[r²SCAN+U] Mn5O8 (C2/m, #12): largest sphere-integrated spin magnetic moment = 4.10 μB [measured: ordered moment 2.4 μB (for Mn, 9 K, neutron powder diffraction)]
[r²SCAN+U+rVV10] CoCl2·6H2O (C2/m, #12): largest sphere-integrated spin magnetic moment = 2.62 μB
[r²SCAN+U] YNiF5 (C2/c): largest sphere-integrated spin magnetic moment = 1.75 μB, mean spin-splitting energy over the uppermost 1 eV of the occupied bands = 0.013 eV, average spin splitting in the lowest 1 eV of unoccupied states = 0.003 eV, energy of the lowest competing magnetic order relative to the lowest altermagnetic order = 0.0 meV per magnetic atom
[r²SCAN+U] CoW(PO4)2 (P21/m): largest sphere-integrated spin magnetic moment = 2.58 μB
[r2SCAN] Ga2MnS2Se2 (C2, #5): largest sphere-integrated spin magnetic moment = 4.21 μB
[r²SCAN+U] Bi2FeMnO6 (P1, #1): largest sphere-integrated spin magnetic moment = 3.89 μB
[r2SCAN] Cr2VS4 (Cm): largest sphere-integrated spin magnetic moment = 2.68 μB
[r2SCAN] IrLaO6Y (P-31c, #163): largest sphere-integrated spin magnetic moment = 1.16 μB
[r2SCAN] CuInCr4S8 (F-43m): largest sphere-integrated spin magnetic moment = 2.70 μB, energy of the lowest competing magnetic order relative to the lowest altermagnetic order = -27 meV per magnetic atom [measured: ordered moment 2.54 μB (A-site ordered spinel (breathing pyrochlore), for Cr, 2 K, powder neutron diffraction)]
[r2SCAN] Co2CuTa (I4/mmm, #139): largest sphere-integrated spin magnetic moment = 1.37 μB
[r²SCAN+rVV10] CaK2PaSe4 (P2/m, #10): largest sphere-integrated spin magnetic moment = 0.98 μB
[r2SCAN] MnSi2Zr2 (C2/m, #12): largest sphere-integrated spin magnetic moment = 2.89 μB
[r²SCAN+U] Cl3OPu2 (C2/m, #12): largest sphere-integrated spin magnetic moment = 4.61 μB
[r2SCAN] CrNiPt2 (I4/mmm, #139): largest sphere-integrated spin magnetic moment = 2.96 μB
[r²SCAN+U] KNiPO4·H2O (Pmn21): largest sphere-integrated spin magnetic moment = 1.72 μB, energy of the lowest competing magnetic order relative to the lowest altermagnetic order = -1.1 meV per magnetic atom
[r2SCAN] Hf5Sc5Sn6 (Amm2, #38): largest sphere-integrated spin magnetic moment = 0.16 μB, mean spin-splitting energy over the uppermost 1 eV of the occupied bands = 0.005 eV, average spin splitting in the lowest 1 eV of unoccupied states = 0.010 eV